formula & space group & case & functional & remark & result & experimental value \\
\hline
C$_{13}$H$_{11}$NO & P$\bar{1}$, no. 2 & - & r²SCAN+rVV10 & - & shortest H–N distance 1.02 Å; shortest C–H distance 1.08 Å; shortest C–O distance 1.23 Å; C–C nearest-neighbor distance 1.39 Å & - \\
La$_{3}$Y & R$\bar{3}$m, no. 166 & - & DFT (r2SCAN) & - & volume 37.3 A^3/atom & - \\
Al4Sb3As & P-43m & - & r²SCAN and r²SCAN+rVV10 & signs depend on the cell's orientation & Pockels coefficient r$_{41}$ 1.47 pm/V & - \\
MgPdAl$_{6}$ & P4/mmm, no. 123 & (001) surface & DFT (r2SCAN) & - & work function 4.14 eV & - \\
Zr$_{5}$FeBi$_{3}$ & P$\bar{6}$2m, no. 189 & - & DFT (r2SCAN) & - & max. atomic-sphere spin moment m$_{s}$ 2.39 Bohr magnetons; min E(other magnetic orders) − min E(altermagnetic orders) -42 meV per magnetic atom & - \\
CaMg$_{14}$Hf & P4/mmm, no. 123 & - & DFT (r2SCAN) & - & elastic constant C$_{11}$ 65.2 GPa; elastic constant C$_{12}$ 20.8 GPa; elastic constant C$_{13}$ 38.4 GPa; elastic constant C$_{33}$ 39.4 GPa; elastic constant C$_{44}$ 37.4 GPa; elastic constant C$_{66}$ 29.9 GPa & - \\
CaLa$_{2}$CoO$_{6}$ & R$\bar{3}$, no. 148 & - & DFT (r2SCAN) & - & net magnetic moment μ 0.10 μB/atom & - \\
CsZn2SbBr8 & R-3 & - & r²SCAN+rVV10 & - & energy above hull (E$_{hull}$) 41 meV atom⁻¹; atomisation energy per atom 2.63 eV per atom; calculated density 4.47 g/cc; formation enthalpy with spin-orbit coupling -1.057 eV per atom & - \\
RbRh2As2 & I4/mmm & - & DFT (r2SCAN) & - & B$_{0}$ 52 GPa & - \\
Na$_{3}$In$_{3}$IrO$_{8}$ & R$\bar{3}$m, no. 166 & - & DFT (r2SCAN) & - & energy above hull (E$_{hull}$) 36 meV atom⁻¹; atomisation energy per atom 4.34 eV per atom; calculated density 6.27 g/cc; formation enthalpy with spin-orbit coupling -1.667 eV per atom & - \\
LaY$_{3}$Co$_{4}$ & Imm2, no. 44 & - & DFT-PBEsol & - & E$_{form}$ -0.11 eV per atom & - \\
Cs$_{2}$LiAsO$_{4}$ & Cmc2$_{1}$, no. 36 & - & DFT (r2SCAN) & - & static relative permittivity 7.8 & - \\
stibnite Sb2S3 & Pnma & - & r²SCAN+D3(BJ) & - & volume 24.6 A^3/atom & volume 24.37 Å³/atom (diffraction) \\
La2MnIr4Ge3 & P-4m2 & - & DFT (r2SCAN) & - & density of electronic states at ε$_{F}$ 0.56 per eV per atom & - \\
CsKAg$_{2}$F$_{6}$ & I422, no. 97 & - & DFT (LDA) & doubtful & electronic density of states near the Fermi level (within about 0.4 eV) 0.255 states/eV per atom & - \\
LiTaSiO$_{5}$ & C2/c, no. 15 & - & DFT (r2SCAN) & - & energy above hull (E$_{hull}$) 6 meV atom⁻¹; atomisation energy per atom 6.53 eV per atom; calculated density 5.14 g/cc; formation enthalpy with spin-orbit coupling -2.978 eV per atom & - \\
Mg$_{2}$Si$_{2}$AsP$_{3}$ & C2, no. 5 & Mg-site vacancy, defect formation energy minimized over growth conditions & r²SCAN with HSE06 band edges & - & E$_{f}$(q = -1, E$_{F}$ = E$_{VBM}$) 3.44 eV; E$_{f}$(q = -2, E$_{F}$ = E$_{VBM}$) 4.41 eV & - \\
InP4N7 & Pmn21 & - & DFT (r2SCAN) & - & elastic constant C$_{11}$ 252 GPa; elastic constant C$_{12}$ 63.9 GPa; elastic constant C$_{13}$ 46.8 GPa; elastic constant C$_{22}$ 245 GPa; elastic constant C$_{23}$ 33.0 GPa; elastic constant C$_{33}$ 282 GPa & - \\
CuInSn$_{4}$ & C2/c, no. 15 & - & DFT (r2SCAN) & - & Re(ε) at 633 nm -31; imaginary part of the dielectric function at 633 nm 27 & - \\
TlMgScI$_{2}$Br$_{4}$ & C2, no. 5 & - & DFT-PBEsol & doubtful & conduction-band effective mass 1.68 mₑ & - \\
MgCd2Te3 & Cc & Al on Mg's site, in the growth that favours it most & r²SCAN+rVV10 with HSE06 band edges & - & formation energy with the Fermi level at midgap -0.06 eV & - \\
Sr$_{6}$Si$_{2}$NF & Fm$\bar{3}$m, no. 225 & negative charge carriers (e⁻) & r²SCAN with spin–orbit coupling & The undoped crystal's own electrons and holes change the coefficient by 10 μV/K or more up to 10¹⁹ per cm³ at 600 K and up to 10¹⁹ at 900 K, and the second set's often at heavier doping and lower temperature too. Those values, of which some even have their sign reversed, hang on the gap, and on giving electrons and holes the same relaxation time. r2SCAN usually makes a gap too narrow. HSE06 gives these bands a gap of 0.38 eV & peak τ-scaled power factor σS²/τ at room temperature 3.9 ×10¹⁰ W/(m K² s); peak τ-scaled power factor σS²/τ at 600 K 11 ×10¹⁰ W/(m K² s); peak τ-scaled power factor σS²/τ at 900 K 22 ×10¹⁰ W/(m K² s) & - \\
Ni3Cu7 & C2/m & (010) surface, 7.1 Å film & DFT-PBEsol & - & electronic density of states near the Fermi level (within about 0.2 eV) 0.795 states/eV per atom & - \\
Na$_{2}$ZnBe$_{2}$O$_{4}$ & C2/m, no. 12 & - & r²SCAN with spin–orbit coupling & - & hole-band spin splitting 0.00 meV; linear-in-k valence-band spin-splitting parameter 0.00 eV Å; conduction band spin-splitting energy 0.00 meV; conduction-band spin-splitting coefficient α 0.00 eV Å & - \\
Y2Co3Ge5 & Ibam & - & DFT (r2SCAN) & - & calculated density 7.40 g/cc & - \\
MgBi2O6 & P42/mnm & - & DFT (r2SCAN) & - & unit-cell parameter a 4.846 Å; c 9.777 Å; calculated density 7.785 g/cc; mean nearest-neighbor separation 2.085 Å; minimum first-shell distance around Bi 2.105 Å; distance from Bi to its farthest first-shell neighbor 2.119 Å & a = 4.826, c = 9.719 Å (trirutile, X-ray diffraction) \\
RbTiBr$_{3}$ & P$\bar{1}$, no. 2 & - & r²SCAN+U+rVV10 & - & electron effective mass along a direction 12° from [011] 7.7 mₑ; electron effective mass along a direction 4° from [01$\bar{1}$] 9.6 mₑ; effective mass of conduction electrons along a direction inclined 12° to the reciprocal lattice vector a* 35 mₑ & - \\
ScPd6Tl & P4/mmm & - & DFT (r2SCAN) & - & calculated E$_{g}$ (with SOC) 0.00 eV & - \\
Rb$_{2}$Co[B$_{6}$O$_{7}$(OH)$_{6}$]$_{2}$·4H$_{2}$O & P$\bar{1}$, no. 2 & - & r²SCAN+U & - & Rb 4p electron count per atom (filled states) 6.0; barycentre of the filled part of the Rb 4p band referenced to the valence band edge E$_{v}$ -8.78 eV; Co 3d electron count per atom (filled states) 7.2; barycentre of the filled part of the Co 3d band referenced to the valence band edge E$_{v}$ -1.93 eV; H 1s electron count per atom (filled states) 0.4; barycentre of the filled part of the H 1s band referenced to the valence band edge E$_{v}$ -7.18 eV & - \\
Sm(NH$_{2}$SO$_{3}$)$_{3}$·H$_{2}$O & P$\bar{1}$, no. 2 & - & r²SCAN+rVV10 & - & modulus of rigidity 17.6 GPa; Young's modulus E 44.5 GPa; transverse contraction ratio 0.27; calculated density 2.92 g/cc; bulk modulus (K) 30.8 GPa; universal anisotropy index A^U 1.1 & - \\
eta-Ta$_{2}$N$_{3}$ & - & dilute In impurity & DFT (r2SCAN) & it replaces Ta; Another defect let the crystal relax to a form that is 3 meV per atom lower, so the crystal may be unstable, though in a metal so small a gain may come from the sampling of k-points; with a chemical potential of -1.7 eV for the replaced atom & solution energy E$_{sol}$ (elemental solute reference) 3.15 eV & - \\
Ta$_{2}$RhSe$_{6}$ & C2/m, no. 12 & - & r²SCAN+rVV10 & - & 4d-projected local density of states at the Fermi level per eV per rhodium atom 0.63; 5d-projected local density of states at the Fermi level per eV per tantalum atom 0.30; 4p-projected local density of states at the Fermi level per eV per selenium atom 0.17 & - \\